First-principles data

C8H7BrO2 (P-1), under an applied pressure of 8 GPa; PET-OMat-S+D3(BJ) (machine-learned potential); cell volume per atom 8 Å^3/atom; vs lab value: C8H7BrO2 (P-1) at ambient pressure: volume 10.70 Å³/atom (173 K, diffraction)
Co3Al2 (R-3m), -1.6% uniaxial strain along [0001]; r2SCAN; cell volume per atom 13 Å^3/atom
rock-salt barium selenide, (110)-oriented surface, BaSe-terminated, with BaSe beneath; r2SCAN+rVV10; position of filled surface states above the valence band edge 0.55 eV; isotropic surface stress f (tensile positive) 0.5 N/m
Ruddlesden–Popper BaLa2In2O7; r2SCAN; cell volume per atom 15 Å^3/atom; vs lab value: volume 15.18 Å³/atom (diffraction)
C10H8AgN2O10V4 (P-1); r2SCAN+rVV10; calculated insulating-spin bandgap 1.42 eV
BGa4P4Sb (R3m); HSE06; density of states within about 0.2 eV of the Fermi energy 0.040 states/eV per atom
CoTi electrode on amorphous SiO2; r2SCAN with HSE06 band edges (remark: a learned potential made the glass; doubtful); p-type Schottky barrier height 5.502 eV
Ba4Pd3Ga (Pmm2); r2SCAN; bare plasma frequency ωpl 2.47 eV; root-mean-square Fermi velocity 3.67 ×10⁵ m/s; electrical resistivity times electron MFP 33.6 ×10⁻¹⁶ Ω m²; plasma frequency along the direction where it is lowest 1.48 eV; max. plasma freq. 3.10 eV; ρλ product along the best axis 24.7 ×10⁻¹⁶ Ω m²